{"compound": "BiSbTe", "space_group": "P4/nmm", "method": "r2SCAN+rVV10", "net moment [μB per atom]": 0.00}
{"compound": "NiFe", "space_group": "R-3m, rhombohedral", "method": "LDA", "net moment [μB per atom]": 1.44, "observed": "NiFe (alloy, Fm-3m): saturation moment per atom = 1.64 μB (magnetic induction)"}
{"compound": "Li2GeWO6", "space_group": "R3, rhombohedral", "method": "PBEsol", "net moment [μB per atom]": 0.00}
{"compound": "TlSbSe2", "space_group": "R-3m, rhombohedral", "method": "r²SCAN", "net moment [μB per atom]": 0.00}
{"compound": "TlMg2Y", "space_group": "P4/mmm, tetragonal", "method": "r²SCAN", "net moment [μB per atom]": 0.00}
{"compound": "CoNiTi2O6", "space_group": "R3", "method": "HSE03", "remark": "not the ground state", "net moment [μB per atom]": 0.50}
{"compound": "Pd2TeI2", "space_group": "I41/amd", "method": "r2SCAN+rVV10", "net moment [μB per atom]": 0.00}
{"compound": "AlGaBaTe4", "space_group": "P4/nbm, tetragonal", "method": "r2SCAN+rVV10", "net moment [μB per atom]": 0.00}
{"compound": "SrHg2F6", "space_group": "I4/mmm", "method": "r²SCAN", "net moment [μB per atom]": 0.00}
{"compound": "SnCu3I6", "space_group": "P312, trigonal", "method": "r2SCAN+rVV10", "net moment [μB per atom]": 0.00}
{"compound": "K3Pd2As4", "space_group": "Amm2", "method": "r2SCAN+rVV10", "net moment [μB per atom]": 0.00}
{"compound": "Re3Se4Cl", "space_group": "P-1, triclinic", "method": "r2SCAN+rVV10", "net moment [μB per atom]": 0.00}
{"compound": "PtMgLiAs", "space_group": "F-43m, cubic", "method": "r²SCAN", "net moment [μB per atom]": 0.00}
{"compound": "ordered Cs0.5Li0.5ClO4", "space_group": "C2, monoclinic", "method": "HSE06", "net moment [μB per atom]": 0.00}
{"compound": "CdKP", "space_group": "Pnma, orthorhombic", "method": "HSEsol", "net moment [μB per atom]": 0.00}
{"compound": "Cd3As2", "space_group": "I-42d, tetragonal", "method": "r2SCAN+rVV10", "net moment [μB per atom]": 0.00}
{"compound": "PdICl", "space_group": "Pc, monoclinic", "method": "r2SCAN+rVV10", "net moment [μB per atom]": 0.00}
{"compound": "LiPtGa2", "space_group": "Fm-3m", "method": "r²SCAN", "net moment [μB per atom]": 0.00}
{"compound": "RbNbP2O8", "space_group": "R-3, rhombohedral", "method": "r²SCAN", "net moment [μB per atom]": 0.00}
{"compound": "In3Lu3SiF22", "space_group": "R-3, rhombohedral", "method": "r²SCAN", "net moment [μB per atom]": 0.00}
{"compound": "Cs2LiAgPo2", "space_group": "P-4m2", "method": "r2SCAN+rVV10", "net moment [μB per atom]": 0.00}
{"compound": "Fe2PbSe4", "space_group": "I4/m, tetragonal", "method": "r2SCAN+rVV10", "net moment [μB per atom]": 0.00}
{"compound": "Na3VO4", "space_group": "I-42m", "method": "r²SCAN", "net moment [μB per atom]": 0.00}
{"compound": "Pd4Y5", "space_group": "C2/c, monoclinic", "method": "r²SCAN", "net moment [μB per atom]": 0.00}